Calculated properties

[r²SCAN] Fr2NaAsO4 in No. 11: VB1–VB2 splitting = 0.00 eV
[GGA-PBEsol] Ce2CuRuSi2 in No. 115, biaxially strained by -0.75% in the (001) plane: volume = 18.3 Å³ per atom
[HSE] fluorite NpO2: computed lowest direct bandgap = 3.00 eV
[r²SCAN] Dy5Si3C in P63/mcm: mean ε2 over 800–2500 nm (interband only, no Drude term) = 22
[r²SCAN] Cu2InGaO4 in No. 164: stiffness matrix element C11 = 201 GPa, stiffness matrix element C12 = 92.0 GPa, stiffness matrix element C13 = 111 GPa, stiffness matrix element C33 = 427 GPa, stiffness matrix element C44 = 24.5 GPa, stiffness matrix element C14 = -3.9 GPa
[r²SCAN] EuAuAs(0001) in No. 194, terminated by half a plane of Eu, with AuAs beneath: outward shift δz of outer Eu atoms with respect to mid-slab = -0.36 Å
[GGA-PBEsol] inverse spinel NiFe2O4 in No. 74: formation energy from the elements = -1.17 eV per atom; vs experiment: NiFe2O4 (cubic, Fd-3m): formation enthalpy = -1077 kJ/mol
[DFT-LDA] trippkeite (CuAs2O4), biaxially strained by +1.5% in the (110) plane: highest spin magnetic moment among all atomic sites = 0.000 μ_B
[r2SCAN+rVV10] PdGeS3 in No. 36: number of electrons in occupied 4d states per Pd atom = 8.9, palladium 4d band centre (filled states only, valence band top at zero) = -2.92 eV, number of electrons in occupied 4s states per Ge atom = 1.2, germanium 4s band centre (filled states only, valence band top at zero) = -10.68 eV, number of electrons in occupied 4p states per Ge atom = 2.2, number of electrons in occupied 3p states per S atom = 4.5
[SevenNet-0 (machine-learned potential)] RbCsPtF6 in No. 149: bulk modulus = 16 GPa
[r²SCAN] KSc(SeO3)2 in No. 62: m_e* = 4.00 mₑ
[r²SCAN] Sr2Ir2Al in Immm: modulus of elasticity in shear = 38.0 GPa, E-modulus = 99.1 GPa, Poisson's coefficient ν = 0.31, ρ = 8.57 g/cc, bulk modulus under hydrostatic loading = 81.6 GPa, universal anisotropic index = 0.45
[r²SCAN] Ca3Cu4Ga2 in C2/m: stiffness matrix element C44 = 45.6 GPa, stiffness matrix element C55 = 19.0 GPa, stiffness matrix element C66 = 23.7 GPa, stiffness matrix element C15 = -12.2 GPa, stiffness matrix element C25 = 8.2 GPa, stiffness matrix element C35 = 9.5 GPa
[r2SCAN+rVV10] Pb2GeS4 in P21: modulus of elasticity in shear = 14 GPa, E-modulus = 36 GPa
[r2SCAN+U] CrSnO4 in No. 14 (remark: without LO-TO splitting): highest Γ-point phonon frequency = 759 1/cm
[strained cells' levels (r2SCAN, without spin-orbit coupling)] AgGaSeS in No. 9: electron deformation potential = 5.6 eV
[r2SCAN+D3(BJ)] Te4O9 in No. 148: volume = 14.1 Å³ per atom; vs experiment: volume = 13.97 Å³/atom (diffraction)
[r²SCAN] SrMgRh in No. 139: CIE L* = 76, a* value = 1, b* (CIELAB color) = 7, CIELAB chroma C* = 7
[r2SCAN+U] Ga2CrVO6 in No. 146, at T = 600 K: frequency at which the normalised accumulated lattice thermal conductivity for 100 nm crystallites reaches 50% = 105 1/cm, frequency at which the normalised accumulated lattice thermal conductivity for 100 nm crystallites reaches 90% = 304 1/cm
[r2SCAN+rVV10] C10H14Cu2N4O8 in No. 2: onset of opposite-spin states below the top of the valence band = 0.12 eV, CBM offset between the two spin channels = 0.09 eV
[r2SCAN+rVV10] K3Y2ScS6 in No. 12, at T = 600 K: third-order force as a percentage of the second-order force for classical thermal displacements = 25, Γ_4ph as a percentage of Γ_total for heat-carrying phonons = 11, percentage contribution of tunneling to thermal conductivity = 13
[r²SCAN] Hf5Ga4 in No. 62: formation energy from the elements = -0.52 eV per atom
[HSE06+SOC] Cu2SiSe3 in Cc, electrons: (S²σ/τ)_max at T = 300 K subject to abs(S) ≥ 100 μV/K = 1.6 ×10¹⁰ W/(m K² s), (S²σ/τ)_max at T = 600 K subject to abs(S) ≥ 100 μV/K = 12 ×10¹⁰ W/(m K² s)
[r²SCAN] columbite-type MgV2O6, at T = 300 K: lattice contribution to the thermal conductivity = 5.1 W/(m·K), lattice thermal conductivity κ_pure of isotopically pure material = 5.1 W/(m·K), phonon thermal conductivity for a grain size of 100 nm = 4.1 W/(m·K), thermal diffusivity of the lattice = 1.7 mm²/s, C_V = 2.94 MJ/(m³ K), heat-capacity-weighted anharmonic linewidth (% of frequency) = 2.1
[r2SCAN+U] Ba4CoOs2O12 in No. 166: Drude plasma frequency = 0.61 eV, root-mean-square Fermi velocity = 0.91 ×10⁵ m/s, ρ_0λ product = 130 ×10⁻¹⁶ Ω m², lowest free-carrier plasma energy = 0.59 eV, maximum Drude plasma frequency = 0.66 eV, ρλ product along the best axis = 114 ×10⁻¹⁶ Ω m²
[r2SCAN+rVV10] a-Nb2O5–HfO2–ZrO2 (24.2 mol% Nb2O5, 41 mol% HfO2, 34.8 mol% ZrO2) (remark: a learned potential made the glass): vibrational specific heat (harmonic, T = 500 K) = 0.453 kJ/(kg K), vibrational specific heat (harmonic, T = 600 K) = 0.469 kJ/(kg K)
[r2SCAN+rVV10] Ga2Te2S in No. 9, at T = 600 K: phonon thermal conductivity along the a axis = 0.88 W/(m·K), lattice thermal conductivity κ_l in the b direction = 0.78 W/(m·K), c-axis lattice thermal conductivity = 1.2 W/(m·K)
[r²SCAN] Zr2CoB6 in No. 55: Drude plasma frequency = 1.71 eV, root-mean-square Fermi velocity = 2.58 ×10⁵ m/s, ρ_0λ product = 46.1 ×10⁻¹⁶ Ω m², lowest free-carrier plasma energy = 1.51 eV, maximum Drude plasma frequency = 2.00 eV, ρλ product along the best axis = 33.9 ×10⁻¹⁶ Ω m²
[r²SCAN] KBa2Nb3O9 in No. 164: volume = 13.4 Å³ per atom
[r²SCAN] luzonite Cu3AsS4: magnetic moment per atom = 0.00 μ_B/atom
[r2SCAN+U] MgNiCm2O6 in R-3: number of electrons in occupied 3d states per Ni atom = 7.9, nickel 3d band centre (filled states only, valence band top at zero) = -4.17 eV, occupation number n_6d per Cm atom = 1.2, center of gravity of occupied Cm 6d states relative to the valence band edge E_v = -3.11 eV, occupation number n_5f per Cm atom = 7.1, center of gravity of occupied Cm 5f states relative to the valence band edge E_v = -0.92 eV
[r2SCAN+rVV10] a-La2O3–ZrO2 (52.7 mol% La2O3, 47.3 mol% ZrO2) (remark: a learned potential made the glass): Born effective charge averaged over La atoms = 4.13 e, Born effective charge averaged over O atoms = -2.63 e, Born effective charge averaged over Zr atoms = 4.84 e